DFT results

Crystal	Symmetry	System	Functional	Remark	Result	measured
Lu2GeS4	C2/m	-	r²SCAN+rVV10	-	hole effective mass in the heaviest direction 1.88 m0; vertical energy spacing from the valence band edge to the next band below 0.99 eV; minimum interband spacing to the next-higher band over near-edge electron states 0.45 eV; minimum same-k energy spacing between the topmost valence band and the next near the valence band maximum 0.83 eV	-
lithium copper silicide Li5CuSi2	P-4m2	-	DFT-r2SCAN	-	formation enthalpy -0.2 eV atom⁻¹	-
CaFCl	P3m1	2D sheet, 1 layer	DFT (LDA)	-	energy of cleavage 0.3 J m⁻²	-
arsenopyrite-type FeAsTe	-	-	DFT-HSE06	-	calculated direct gap Eg^dir 1.61 eV	-
CrTi2VO8	C2	-	DFT-r2SCAN	-	mass density 4.07 g cm⁻³; energy relative to the most stable decomposition products 61 meV per atom; cohesive energy per atom 6.21 eV atom⁻¹	-
beta-brass (CuZn)	Pm-3m	-	DFT-r2SCAN	-	resistivity ρ at 300 K 4 μΩ-cm	resistivity = 4 μΩ cm (β, 298 K, ordered, approximate, read from composition curve)
L12 Pt3Sc	Pm-3m	-	DFT-PBEsol	without LO-TO splitting	top zone-centre optical mode 235 cm^-1	-
RbAuTe	Pmma	-	r²SCAN+rVV10	-	elastic shear modulus 10 GPa; modulus of elasticity 25 GPa	-
cesium chromium bromide CsCrBr3	I4/mcm	-	r²SCAN+U+rVV10	-	mean atomic volume 30 A^3/atom	CsCrBr3 (P63mc): volume = 32.44 Å³/atom (diffraction)
lithium manganese fluoride Li2MnF4	Cmmm	-	DFT-PBE	-	mean atomic volume 12 A^3/atom	-
ordered Ba0.5Sr0.5HfN2	P4mm	-	DFT-HSE06	-	calculated bandgap 2.4 eV	-
KIn4S5	C2/m	-	DFT-r2SCAN	-	net magnetization 0.0 μ_B/atom	-
Rb2Sr(TeO3)2	P-3	-	DFT-r2SCAN	-	formation enthalpy -1.8 eV atom⁻¹	-
In	-	(110) thin film, about 10 Å thick, with Ag for the outermost In	DFT-PBEsol	-	calculated bandgap 0.0 eV	-
Y2PI2	P-3m1	-	rev-vdW-DF2	-	formation enthalpy -1.6 eV atom⁻¹	-
HfMoCO	P3m1	-	PET-OMAD-S (machine-learned potential)	-	VRH shear modulus G 98.41 GPa; Hill-averaged Young's modulus 260.1 GPa; single-crystal elastic constant C11 407.9 GPa; single-crystal elastic constant C12 120.4 GPa; single-crystal elastic constant C13 164.9 GPa; single-crystal elastic constant C33 482.6 GPa	-
zinc-blende BeS	-	at 9 GPa	DFT-PBEsol	-	single-crystal elastic constant C44 92.81 GPa; Voigt-Reuss-Hill Poisson ratio ν_VRH 0.267; aggregate compressional wave velocity VP 9.310 km s⁻¹; polycrystalline transverse sound velocity 5.251 km s⁻¹; Debye temperature derived from elastic moduli 738.4 K	-
Nb-W-Al compound Nb3W3Al2	R32	-	PET-OMAD-S (machine-learned potential)	-	min. optical phonon freq. at Γ (imag. as negative) 89.93 cm^-1	-
TiTaNb2C4	P4mm	(110) surface, 6.6 Å film	DFT-PBEsol	-	calculated bandgap 0.0 eV	-
strontium silver oxide SrAgO2	P4/mmm	-	DFT-r2SCAN	-	formation enthalpy -1.7 eV atom⁻¹	-
Ba4O3I2	C222	-	DFT-HSE06	-	calculated direct gap Eg^dir 3.20 eV	-
Be11C4N2	P-4m2	-	diffusion Monte Carlo on cohesion (with LDA's fixed nodes)	-	DMC atomization energy per atom 5.01 eV atom⁻¹	-
Ca-Cu-Zn compound Ca2CuZn	Amm2	-	r²SCAN, for the best-conducting or the mean polarisation	-	lowest plasmon energy ħω_p (highest-conductivity or averaged polarization) 10.57 eV	-
lithium tin antimonide LiSnSb	P4/nmm	-	DFT-r2SCAN	-	net magnetization 0.0 μ_B/atom	-
thallium manganese chloride TlMnCl4	R-3	-	r²SCAN+U+rVV10	-	mass density 4.23 g cm⁻³	-
Ba2ClF3	Pn-3m	-	DFT-PBEsol	doubtful: the cell and its end members may not have kept one structure	E_mix (ref. BaF2 and BaCl2, both Fm-3m) 178.0 meV per atom	-
Ta-Ru compound TaRu3	Fm-3m	-	DFT-r2SCAN	-	elastic shear modulus 88 GPa; modulus of elasticity 235 GPa	-
Co-Os-Al compound CoOs3Al4	Im-3m	-	PET-OMAD-S (machine-learned potential)	-	B0 223 GPa	-
strontium nickel chromium oxide Sr2NiCrO5	Ima2	-	r²SCAN+U	-	mean atomic volume 13 A^3/atom	-
tungsten molybdenum boride WMoB	P3m1	-	DFT-PBEsol	-	single-crystal elastic constant C13 188.3 GPa; single-crystal elastic constant C33 529.2 GPa; single-crystal elastic constant C44 171.6 GPa; intraband plasma frequency ωp (isotropic average) 5.477 eV; unscreened plasma energy in the basal plane 4.947 eV; bare c-axis plasma frequency ωp,c 6.407 eV	-
Pd2ZrTe2	I-42d	-	r²SCAN+rVV10	-	calculated bandgap 0.4 eV	-
RbZrCl5	C2/m	-	r²SCAN+rVV10	-	total (electronic + ionic) dielectric constant 23	-